Formula, Space group, System, measured, Theory, Result
Ni2Si on H-terminated diamond (001), -, -, -, r2SCAN, interfacial energy 2.09 J m-2
Ti4AsPN2, P-6m2, -, -, r2SCAN, ωp 2.87 eV; √⟨v_F²⟩ 3.95 ×10⁵ m/s; ρλ 26.7 ×10⁻¹⁶ Ω m²; minimum unscreened plasma frequency 2.86 eV; maximum Drude plasma frequency 2.90 eV; ρλ product along the best axis 25.8 ×10⁻¹⁶ Ω m²
A15 Mo3Si, Pm-3n, -1.5% biaxial strain in the (001) plane, unstrained Mo3Si (Pm-3n): volume = 14.58 Å³/atom (diffraction), PBEsol, volume per atom 14.1 Å^3/atom
SrBaNH, R3m, -, -, r2SCAN, mh* (ab plane) 4.5 m_0; mh* along c 5.9 m_0
Sn2H3CPO3Cl2, P-1, -, -, r²SCAN+rVV10, elastic stiffness constant C45 0.3 GPa; elastic stiffness constant C46 0.8 GPa; elastic stiffness constant C56 0.2 GPa
Ga3AlS4Cl4, Cm, -, -, EV93, average ε∞ 3.657; mean long-wavelength refractive index 1.912
PaTlCsBr6, P-31c, -, -, r²SCAN+rVV10, saturation magnetization 0.032 T
Ag3LaF12, R-3c, -, -, r²SCAN shifted to the HSE06 gap, direct absorption onset at α = 1 μm⁻¹ 3.61 eV; calculated onset energy in excess of the band gap Eg 0.03 eV; direct absorption onset at α = 10 μm⁻¹ 3.76 eV; optical absorption coefficient for vertical transitions at a wavelength of 589 nm 0.00 per μm; photovoltaic efficiency limit of a 0.5 μm film from direct optical transitions 0.8 %
BeZnGe2N4, I-4, "Be on the Ge site (BeGe), site 2b at 0 0 0.5", -, r²SCAN with HSE06 band edges, "E_ZPL (electron capture, initial charge -1) 2.18 eV; relaxation energy for electron capture in charge state -1 0.46 eV; average vibrational quantum for electron capture by a centre of charge -1 79 meV; Huang–Rhys factor S (lower bound, electron capture, q = -1) 5.8; photoluminescence peak energy for radiative recombination of a conduction-band electron with the defect in charge state -1 1.73 eV"
Al5Ru6Nb, Immm, -, -, r2SCAN, elastic stiffness constant C44 123 GPa; elastic stiffness constant C55 109 GPa; elastic stiffness constant C66 120 GPa
1T-VTe2, -, +1.5% biaxial strain in the (0001) plane, -, PBEsol+DMFT, maximum dynamically screened moment of a d shell in the paramagnetic state 1.037 μB; largest instantaneous d-shell magnetic moment 2.147 μB; m*/m_band 2.023
RbCs2Ge2Br7, C2/m, "As substitutional on Ge (AsGe), in equilibrium with the phases into which the crystal would decompose", -, r²SCAN+rVV10 with HSE06 band edges, "formation energy (charge +1, Fermi level at VBM) 1.23 eV; formation energy (charge -1, Fermi level at VBM) 3.06 eV"
LiSiF5, C2/c, -, -, r²SCAN + SOC, hole-band spin splitting 0.00 meV; valence-band spin-splitting coefficient α 0.00 eV Å; CB spin splitting 0.00 meV; conduction-band spin-splitting constant α 0.00 eV Å
LaF, P-3m1, no spin, -, r2SCAN, volume per atom 25.3 Å^3/atom
Al2PtIrCo2Ti2, P-4m2, -, -, r2SCAN, bulk modulus 199 GPa
CuNaC2, P4/mmm, -, -, vdW-DF3-opt2, volume per atom 16.9 Å^3/atom